First-principles data

HSE06 run on CdHgZn2Te4 [I-4] finished: calculated direct band gap = 1.358 eV, directionally averaged hole effective mass (harmonic mean) = 0.191 mₑ
MN12-SX run on CsRbAgSb [Ama2, No. 40] finished: calculated direct band gap = 1.324 eV
revTPSS run on ordered YGa₂Sc₀.₅Al₀.₅N₄ [Amm2, No. 38] finished: calculated direct band gap = 1.844 eV
TASK run on SrTeO4 [P2/c] finished: calculated direct band gap = 3.461 eV
HSE06 run on α-BeO, +1.5% biaxial strain in the (11-20) plane finished: calculated direct band gap = 9.209 eV [observed: unstrained BeO (P63mc): band gap = 10.6 eV]
DD-PBE0 run on CsMg₄PAs₂ [P4/mmm, No. 123], +2% biaxial strain in the (100) plane, other dimensions held finished: calculated direct band gap = 2.276 eV
HSE06 run on BaZnTe₂O₇ [Ama2, No. 40], at 5 GPa finished: calculated direct band gap = 3.819 eV
HSE06 run on ordered Cs₀.₅Na₂.₅As [Immm, No. 71] finished: calculated direct band gap = 0.494 eV
DD-r2SCANH run on CCl₄ [I4̄2m, No. 121] finished: calculated direct band gap = 8.800 eV
GW (G0W0@PBEsol) run on PPbF₇ [P1̄, No. 2] finished: calculated direct band gap = 8.492 eV
LDA run on BaHfN₂ [P4/nmm, No. 129] finished: calculated direct band gap = 1.027 eV [observed: smallest direct gap = 2.18 eV (298 K, diffuse reflectance)]
r2SCAN0 run on K₃GeSe₃ [C2/m, No. 12], -2.4% biaxial strain in the (010) plane finished: calculated direct band gap = 3.792 eV
PBEsol run on delta-K₃AlF₆, -1% biaxial strain in the (001) plane finished: calculated direct band gap = 6.532 eV
HSE06+D3(BJ) run on CdI2-type SiS₂, +2.25% uniaxial strain along [11-20], other dimensions held finished: calculated direct band gap = 2.829 eV, strain-induced change in total energy = 5.825 meV/atom, σ_uniaxial (tensile > 0) = 4.819 GPa
HSEsol run on Y₆MoO₁₂ [R3̄, No. 148], -3% uniaxial strain along [11-20] finished: calculated direct band gap = 3.678 eV
HSE06 run on KLi2As [Pmmn] finished: calculated direct band gap = 1.379 eV
r2SCAN+D3(BJ) run on GaB₂P₂Sb [P3m1, No. 156] finished: calculated direct band gap = 0.624 eV
vdW-DF2 run on SiC2N4 [Pn-3m], +2% biaxial strain in the (001) plane finished: calculated direct band gap = 3.688 eV
PBEsol run on ordered K₀.₅Li₀.₅MgAs [P4mm, No. 99] finished: calculated direct band gap = 1.121 eV
HSE06 run on NaBi₃O₄Br₂ [Amm2, No. 38], (110) slab, 5.9 Å film finished: calculated direct band gap = 3.203 eV
vdW-DF2 run on MgZrSe2 [P63/mmc] finished: calculated direct band gap = 0.736 eV
rSCAN run on double perovskite Sr₂AlTaO₆ [Fm3̄m, No. 225], +3% biaxial strain in the (110) plane, other dimensions held finished: calculated direct band gap = 3.936 eV
HSE06 run on AgZn₂InO₄ [I4̄2m, No. 121] finished: calculated direct band gap = 1.203 eV, directionally averaged hole effective mass (harmonic mean) = 0.700 mₑ
HSE06+D3 run on Lu₂S₃ [R3̄m, No. 166] finished: calculated direct band gap = 3.585 eV, directionally averaged hole effective mass (harmonic mean) = 0.772 mₑ
r2SCAN+D3(BJ) run on NaClF6 [R-3] finished: calculated direct band gap = 3.344 eV
PBEsol run on Cs₂LiAuF₆ [I4/mmm, No. 139] (remark: doubtful: two programs disagree under PBEsol) finished: calculated direct band gap = 2.017 eV
HISS run on Zn₆TiO₈ [Fm3̄m, No. 225] finished: calculated direct band gap = 4.339 eV
HSE06 run on AlP [P4₂/mnm, No. 136], +1% biaxial strain in the (100) plane finished: calculated direct band gap = 2.442 eV [observed: unstrained AlP (zincblende, F-43m): smallest direct gap = 3.63 eV (at zone centre, extrapolated to 0 K)]
DD-RSH-CAM run on AuInAt₄ [I4̄, No. 82] finished: calculated direct band gap = 2.153 eV
rev-vdW-DF2 run on Cu₂SiS₂Se [Imm2, No. 44], on the lattice of Cu2GeS2Se finished: calculated direct band gap = 0.202 eV
DD-r2SCANH run on C₃I₃N₃ [R3̄c, No. 167] finished: calculated direct band gap = 5.074 eV
HSE06 run on MgZn₅Se₂Te₄ [P3m1, No. 156], +0.75% uniaxial strain along [1-100] finished: calculated direct band gap = 1.642 eV, strain-induced change in total energy = 0.249 meV/atom, σ_uniaxial (tensile > 0) = 0.448 GPa